Calculated properties

| formula | space group | system | theory | remark | result | lab value |
|---|---|---|---|---|---|---|
| monoclinic ZnBeSe2 | Cm, monoclinic | - | r2SCAN | signs depend on the cell's orientation | bare electronic contribution to r11 -1.23 pm/V; bare electronic contribution to r42 0.97 pm/V; bare electronic contribution to r31 0.75 pm/V; bare electronic contribution to r23 0.99 pm/V; bare electronic contribution to r33 -0.67 pm/V; bare electronic contribution to r53 0.76 pm/V | - |
| tetragonal Y4Mg3Ag | P4/mmm, tetragonal | - | r2SCAN | - | Y–Ag nearest-neighbor distance 3.16 Å; Y–Mg nearest-neighbor distance 3.27 Å | - |
| GeP2 | Pbam | - | r2SCAN+rVV10 | - | average frequency weighted by the Ge partial VDOS 197 cm^-1; average frequency weighted by the P partial VDOS 287 cm^-1 | - |
| Ba2SrLaO4 | P2/m | - | r2SCAN | - | Fermi-level DOS projected onto Ba 5d orbitals (per eV per Ba atom) 0.60; Fermi-level DOS projected onto Sr 4d orbitals (per eV per Sr atom) 0.15; Fermi-level DOS projected onto La 5d orbitals (per eV per La atom) 0.31; Fermi-level DOS projected onto La 4f orbitals (per eV per La atom) 0.057; Fermi-level DOS projected onto O 2p orbitals (per eV per O atom) 0.022 | - |
| hexagonal W3MoSe8 | P-6m2, hexagonal | -1.2% biaxial strain in the (0001) plane | r2SCAN+rVV10 | - | lattice strain perpendicular to the (0001) planes 0.563 % | - |
| sulvanite Cu3NbSe4 | - | temperature: 300 | Boltzmann equation in the hybrid HSE06 | - | average κL at 300 K (HSE06, BTE) 4.51 W/(m·K); lowest directional lattice thermal conductivity at 300 K from the Boltzmann transport equation with HSE06 4.51 W/(m·K); κL,max/κL,min at 300 K (HSE06, BTE) 1.00; average fractional linewidth Γ/ω at T = 300 K from the HSE06 phonon BTE 1.72 %; coherence (tunnelling) conductivity normalised to total κL at 300 K (HSE06 + BTE) 1.35 % | - |
| triclinic Ba(PF6)F | P-1, triclinic | K-for-Ba substitution | r2SCAN with HSE06 band edges | further charges may be stable | number of unpaired electrons in the 0 charge state 1; number of unpaired electrons in the -1 charge state 0.00 | - |
| monoclinic Na3Ca2PuO6 | C2/m, monoclinic | - | r2SCAN+U | - | distance to the convex hull 0.0 meV atom⁻¹; mass per unit volume 4.95 g/cm³ | - |
| monoclinic Zn2Ge2As3P | C2, monoclinic | H at an interstitial site | HSE06 | - | E(−/+) - E_VBM 0.98 eV; E_CBM - E(−/+) 0.37 eV | - |
| NaPt3B | P6/mmm | - | r2SCAN | - | R at λ = 450 nm 59 %; R at λ = 550 nm 59 %; R at λ = 633 nm 63 %; R at λ = 650 nm 64 % | - |
| Sc4GeTe3 | Cmmm | - | r2SCAN | - | ρ (I ∥ a) at 300 K 38 μΩ-cm; b-axis resistivity at 300 K 36 μΩ-cm; resistivity parallel to c at 300 K 31 μΩ-cm | - |
| tetragonal BaScNi2Si2 | P4mm, tetragonal | - | PBEsol+DMFT | - | maximum dynamically screened moment of a d shell in the paramagnetic state 0.063 μB; instantaneous d-shell moment (maximum over sites) 0.978 μB; mass enhancement m*/m 1.105 | - |
| tetragonal Cs3WH8 | I-42m, tetragonal | - | r2SCAN | - | volume 17.6 Å³ per atom | - |
| orthorhombic Mg2ZnSn2 | Ibam, orthorhombic | - | r2SCAN | - | average interband ε₂ between 800 and 2500 nm 38 | - |
| IrPt2Ag | R-3m | - | r2SCAN | - | ε1 at 633 nm -16; imaginary permittivity ε″ at 633 nm 22 | - |
| monoclinic SrMg2Zn2 | C2/m, monoclinic | - | r2SCAN | - | mean Bader atomic volume of strontium 22.4 Å^3; mean Bader atomic volume of magnesium 16.6 Å^3; mean Bader atomic volume of zinc 34.9 Å^3 | - |
| rhombohedral NiCuAl2 | R3m, rhombohedral | - | r2SCAN | - | phonon contribution to the basal-plane electrical resistivity at 300 K 11.21 μΩ-cm; c-axis resistivity due to electron-phonon scattering at 300 K 5.722 μΩ-cm; electron-phonon coupling parameter 0.256; mean free path of electrons at 300 K 15.53 nm | - |
| triclinic Na2Mn3O7 | P-1, triclinic | - | HSE06 | - | calculated direct gap Eg^dir 3.46 eV | - |
| Sc2Pt5Ga | Pbam | - | r2SCAN | - | mean Bader atomic volume of scandium 9.2 Å^3; mean Bader atomic volume of platinum 19.3 Å^3; mean Bader atomic volume of gallium 11.9 Å^3 | - |
| BaCaZn | P4/nmm | - | r2SCAN+SOC | - | formation energy per atom -0.14 eV atom⁻¹ | - |
| TmAu(100) [Pm-3m] on top of As2Te3(201) [C2/m] | - | - | r2SCAN+rVV10 | - | shortest film–substrate distance 2.73 Å; dipole-induced potential shift at the interface -1.21 eV | - |
| β-As2Te3 | - | Te 3d level, reference: NiTe2, in space group 164 | r2SCAN | - | binding energy with respect to the top of the valence band 572.40 eV; core-electron binding energy shift (ΔCEBE) -0.22 eV; core-level shift in the initial-state approximation -0.36 eV; BE shift due to core-hole screening 0.15 eV | - |
| cubic KTaO3 | Pm-3m, cubic | -2.4% uniaxial strain along [001] | r2SCAN | doubtful: two programs disagree under PBEsol | lowest Γ-point phonon frequency excluding acoustic modes (imaginary reported as negative) -117.9 cm^-1 | - |
| monoclinic Pb2SnZnS4 | Pm, monoclinic | at 2 GPa | HSE06 | - | effective mass of electrons 0.47 m0 | - |
| Fm-3m Ir(111) on R-3m KNdTe2(0001) | - | - | r2SCAN+rVV10 with HSE06 band edges | this method failed a lab check: a barrier's change between two metals on one substrate; 4f levels left out | barrier height ΦBn 1.77 eV; barrier height ΦBp -0.185 eV | - |
| monoclinic Mg8Ir2Ga | C2/m, monoclinic | - | r2SCAN | - | elastic stiffness constant C11 91.1 GPa; elastic stiffness constant C12 30.0 GPa; elastic stiffness constant C13 51.7 GPa; elastic stiffness constant C22 137 GPa; elastic stiffness constant C23 50.0 GPa; elastic stiffness constant C33 105 GPa | - |
| hexagonal HfZr2B6 | P6/mmm, hexagonal | - | MACE-MPA-0 (machine-learned potential) | - | Voigt–Reuss–Hill shear modulus 221.2 GPa; Hill-averaged Young's modulus 514.6 GPa; elastic stiffness coefficient c11 553.5 GPa; elastic stiffness coefficient c12 80.20 GPa; elastic stiffness coefficient c13 147.7 GPa; elastic stiffness coefficient c33 434.4 GPa | - |
| trigonal PdPtGe2 | P-3m1, trigonal | - | r2SCAN | - | density of states at the Fermi level 0.45 per eV per atom | - |
| bismuthinite (Bi2S3) | - | +1.5% biaxial strain in the (100) plane | HSE06+D3(BJ) | - | calculated bandgap 2.05 eV | unstrained Bi2S3 (orthorhombic, Pnma): band gap = 1.3 eV |
| cubic Ba2RhVO6 | Fm-3m, cubic | - | PBEsol | - | isotropic Poisson ratio (VRH) 0.284; polycrystalline longitudinal elastic wave velocity vl 6.549 km s⁻¹; S-wave velocity of the polycrystalline material 3.595 km s⁻¹; Debye temperature (elastic) 519.2 K | - |
| FeCo3Ni2 | P-62m | (0001) surface | r2SCAN | - | surface energy σ 2.18 J/m² | - |
| PbCdNiF6 | P-31c | - | r2SCAN+U | - | separation of the two highest valence bands in the VBM spin channel 0.04 eV | - |